Computed values

According to r2SCAN, monoclinic Al$_{3}$AsGaP$_{3}$ in Pm, #6 has a volume per atom of 21 A^3/atom.
According to PET-OMat-S (machine-learned potential), cubic In$_{3}$Se$_{4}$V in I$\bar{4}$3m, #217 has a volume per atom of 29 A^3/atom.
At the r2SCAN level, hexagonal Mg$_{3}$MnN$_{3}$ in P6$_{3}$/mmc, #194 shows a volume per atom of 13 A^3/atom.
At the r2SCAN+rVV10 level, K6OBr4 in R-3c shows a volume per atom of 31 A^3/atom.
According to r2SCAN, monoclinic Ge$_{6}$Se$_{5}$Te in C2/m, #12 (ε_[100] = +3%, uniaxial) (remark: doubtful: the cells may differ in a second way, such as a distortion that only some of them made, so their differences needn't come from the stated change) has a volume per atom of 24 A^3/atom.
At the r2SCAN level, Nb3Cr3C in Fd-3m shows a volume per atom of 14 A^3/atom.
According to PBEsol, TiNb2Si2C5 in P3m1 has a volume per atom of 12 A^3/atom.
According to r2SCAN, tetragonal BIr$_{2}$MgRh in P4/mmm, #123 has a volume per atom of 14 A^3/atom.
At the PBEsol level, tetragonal Al$_{2}$Co$_{2}$CuHfIr$_{2}$ in P$\bar{4}$m2, #115 ((001)-plane biaxial strain: -3%) shows a volume per atom of 13 A^3/atom.
At the r2SCAN0+SOC level, orthorhombic BaHgP$_{2}$Sr in Cmc2$_{1}$, #36 shows a volume per atom of 28 A^3/atom.
At the r2SCAN level, Ni9Cu2Zn in P4/mmm shows a volume per atom of 11 A^3/atom.
At the r2SCAN level, Pt5Ge in C2/m shows a volume per atom of 15 A^3/atom.
According to r2SCAN, tetragonal InPdTiZr in P4mm, #99 has a volume per atom of 19 A^3/atom.
According to r2SCAN+rVV10, trigonal Br$_{6}$NaSrY in P$\bar{3}$1c, #163 has a volume per atom of 33 A^3/atom.
According to AM05, hexagonal P$_{2}$Sc in P6/mmm, #191 has a volume per atom of 16 A^3/atom.
According to r2SCAN, orthorhombic O$_{8}$PaPuZn$_{2}$ in Cmmm, #65 has a volume per atom of 13 A^3/atom.
According to PET-OMat-S (machine-learned potential), orthorhombic AlInPSb in Pmm2, #25 has a volume per atom of 28 A^3/atom.
At the r2SCAN level, rhombohedral Ir$_{3}$Sn$_{2}$Ti$_{2}$ in R3m, #160 shows a volume per atom of 17 A^3/atom.
Experimentally, C10H6B2F4N4 (C2/m) at ambient pressure has a volume of 11.02 Å³/atom (295 K, diffraction). According to HSE06+D3(BJ), monoclinic C$_{10}$H$_{6}$B$_{2}$F$_{4}$N$_{4}$ in C2/m, #12 (P = 4 GPa) has a volume per atom of 9 A^3/atom.
At the HSEsol level, monoclinic AgGe$_{2}$P$_{3}$ in Cm, #8 shows a volume per atom of 20 A^3/atom.
According to r2SCAN, Ti3N2 in R-3c has a volume per atom of 11 A^3/atom.
According to r2SCAN, YSeBr in Pmmn has a volume per atom of 32 A^3/atom.
In experiments on unstrained Ca3SnO (Pm-3m), the volume is 22.59 Å³/atom (diffraction). At the r2SCAN-L level, antiperovskite Ca3SnO in Pm-3m (+0.75% uniaxial strain along [111]) shows a volume per atom of 22 A^3/atom.
At the r2SCAN+U level, YMoO3 in Pnma shows a volume per atom of 12 A^3/atom.